First-principles data

| crystal | symmetry | system | method | result | experiment |
|---|---|---|---|---|---|
| rhombohedral Zn$_3$InAlSe$_6$ | R3 | +3% biaxial strain in the (0001) plane | HSE06 | lattice constant a 7.184 Å; lattice constant c 19.38 Å; density 4.667 g/cm³; mean distance to the nearest neighbour 2.448 Å; shortest distance from Zn to its first shell of neighbours 2.420 Å; longest distance from Zn to its first shell of neighbours 2.597 Å | - |
| orthorhombic Ti$_2$TaMo$_3$ | Cmmm | +2% uniaxial strain along [100] | r2SCAN | lattice constant a 4.618 Å; lattice constant b 13.12 Å; lattice constant c 3.186 Å; density 9.717 g/cm³; mean distance to the nearest neighbour 2.688 Å; shortest distance from Ta to its first shell of neighbours 2.734 Å | - |
| orthorhombic Ti$_5$In | Amm2 | - | r2SCAN | lattice constant a 4.792 Å; lattice constant b 2.971 Å; lattice constant c 15.14 Å; density 5.456 g/cm³; mean distance to the nearest neighbour 2.873 Å; mean distance from Ti to its 12 nearest neighbours 2.936 Å | - |
| rhombohedral Ta$_6$Ru$_7$ | R$\bar{3}$m | - | r2SCAN | lattice constant a 5.124 Å; lattice constant c 27.03 Å | - |
| hexagonal In$_4$Se$_3$S | P6$_3$mc | As$_{S}$ defect, 1 in 6 | r2SCAN+D3(BJ) | lattice constant a 4.008 Å; lattice constant c 33.18 Å; mean distance from the doped site to its 3 nearest neighbours 2.591 Å; change in volume per atom 0.165 % | - |
| cubic CsRbTe | F$\bar{4}$3m | - | HSE06 | lattice constant a 8.776 Å; density 3.400 g/cm³; mean distance to the nearest neighbour 3.800 Å | - |
| Ge$_4$Se$_3$Te | - | two-dimensional structure | PBEsol | lattice constant a 4.002 Å; lattice constant b 8.204 Å; mean distance to the nearest neighbour 2.549 Å; height between the outermost atoms 2.912 Å | - |
| tetragonal Ba$_2$HfTaO$_6$ | P4/mmm | -2% biaxial strain in the (110) plane | r2SCAN | lattice constant a 5.821 Å; lattice constant c 4.047 Å; density 8.846 g/cm³; mean distance to the nearest neighbour 2.190 Å; shortest distance from O to its first shell of neighbours 1.992 Å; longest distance from O to its first shell of neighbours 2.117 Å | - |
| pyrochlore KOs$_2$O$_6$ | - | - | revPBE+D3 | lattice constant a 10.156 Å | a = 10.099 Å (β-pyrochlore) |
| reedmergnerite (NaSi$_3$BO$_8$) | - | - | HSE06+D3 | lattice constant a 6.782 Å; lattice constant b 7.144 Å; lattice constant c 7.391 Å; cell angle α 115.73 degrees; cell angle β 100.56 degrees; cell angle γ 106.89 degrees | a = 7.839, b = 12.373, c = 6.807 Å (triclinic feldspar, B ordered in T1o, single crystal, 300 K, C-1 setting, single-crystal X-ray diffraction, on the paper's own axes) |
| tetragonal Ba$_2$CuO$_4$ | I4/mmm | Ag$_{Cu}$ defect, 1 in 5 | r2SCAN | lattice constant a 4.038 Å; lattice constant c 12.96 Å; mean distance from the doped site to its 6 nearest neighbours 2.075 Å; change in volume per atom 1.754 % | - |
| tetragonal AlB$_4$N$_5$ | I$\bar{4}$m2 | at 5 GPa | r2SCAN | lattice constant a 2.631 Å; lattice constant c 19.06 Å; density 3.529 g/cm³; mean distance to the nearest neighbour 1.605 Å; shortest distance from N to its first shell of neighbours 1.581 Å; longest distance from N to its first shell of neighbours 1.589 Å | - |
| orthorhombic CdHg$_3$Te$_4$ | Amm2 | - | r2SCAN | lattice constant a 4.652 Å; lattice constant b 9.293 Å; lattice constant c 13.12 Å | - |
| orthorhombic Ba$_3$BrCl$_5$ | Amm2 | - | r2SCAN | lattice constant a 4.696 Å; lattice constant b 14.00 Å; lattice constant c 8.368 Å; density 4.040 g/cm³; mean distance to the nearest neighbour 3.150 Å | - |
| orthorhombic zinc metagermanate | Amm2 | +0.8% uniaxial strain along [010] | r2SCAN | lattice constant a 3.002 Å; lattice constant b 5.612 Å; lattice constant c 8.442 Å; density 4.344 g/cm³; mean distance to the nearest neighbour 1.800 Å; shortest distance from Ge to its first shell of neighbours 1.725 Å | - |
| orthorhombic cerium tritelluride | Cmcm | - | r2SCAN+rVV10 | lattice constant a 4.394 Å; lattice constant b 26.108 Å; lattice constant c 4.390 Å | b = 26.02 Å (single crystal, X-ray diffraction, on the paper's own axes) |